Computed values

Compound	Space group	Case	Theory	Result	observed
Mg2Si	Fm-3m	-	LDA	average volume per atom 20 Å3/atom	volume 21.34 Å³/atom (diffraction)
Cs2GaH4I	P2_1/m	-	HSE06	computed bandgap 5.2 eV	-
Se2Cl2 (diselenium dichloride)	Aea2	-	r2SCAN+D4	enthalpy of formation -0.2 eV per atom	-
BaSrNb2O6	Fm-3m	-	r2SCAN, from the optical spectrum	ωp,intra 4.74 eV	-
K3NaAu2As2	P2_1/m	gap: HSE06, wavelength: 1550, thickness: 500	r2SCAN+rVV10	computed Kane energy parameter of the lowest vertical band-to-band transition 0.00 eV	-
EuNi2Ga3	Cmcm	-	r2SCAN	ρ 8.06 g/cm³; energy above the lowest-energy combination of other phases -46 meV atom⁻¹; atomization energy per atom 3.89 eV per atom; Fermi-level density of states 0.59 per eV per atom	-
CuRh2O4	Fd-3m	-	PBE	computed bandgap 0.0 eV	-
B2 cesium bromide	-	-	r2SCAN0	magnetic moment 0.0 μB per atom	-